trigonal Mg2PtAl6 (P-3m1, no. 164)
functional: r²SCAN
volume: 17.7 Å³/atom

Ti3Si5C8 (P3m1)
functional: rev-vdW-DF2
volume: 11.5 Å³/atom

YCoSn (Pnma)
functional: r²SCAN
volume: 21.1 Å³/atom

tetragonal Nb2Si (I4/mcm, no. 140)
functional: HSE
volume: 16.1 Å³/atom

tetragonal TiNi2Pt (P4/mmm, no. 123)
functional: r²SCAN
volume: 12.7 Å³/atom

cubic SrPt4Tl (F-43m, no. 216)
functional: r²SCAN
volume: 19.2 Å³/atom

cubic Tb2FeGa6 (Fm-3m, no. 225)
functional: r²SCAN
volume: 18.0 Å³/atom

monoclinic Al2Ti7O15 (C2/m, no. 12)
functional: r2SCAN+U
volume: 10.5 Å³/atom
measured: volume 10.13 Å³/atom (diffraction)

monoclinic C2H9N4O4Bi (Cc, no. 9)
functional: r2SCAN+rVV10
volume: 9.3 Å³/atom

tetragonal Pb3O4 (P4_2/mbc, no. 135), uniaxial strain ε = -2.4% along [110]
functional: GGA-PBEsol
volume: 18.3 Å³/atom
measured: unstrained Pb3O4 (P42/mbc): volume 18.20 Å³/atom (293 K, diffraction)

B2 RhAl
functional: optPBE-vdW
volume: 13.6 Å³/atom

tetragonal PtAl4Ga (P4/mmm, no. 123)
functional: HSE12s
volume: 17.7 Å³/atom

monoclinic Cu2AuAg6Sn3 (C2/m, no. 12)
functional: r²SCAN
volume: 17.9 Å³/atom

orthorhombic Ba4PdAg3 (Pmm2, no. 25)
functional: r²SCAN
volume: 34.8 Å³/atom

trigonal Sc2AuCuGe2 (P3m1, no. 156)
functional: vdW-DF3-opt2
volume: 17.3 Å³/atom

monoclinic In2GaAlSb2As2 (Cm, no. 8)
functional: r²SCAN
volume: 28.7 Å³/atom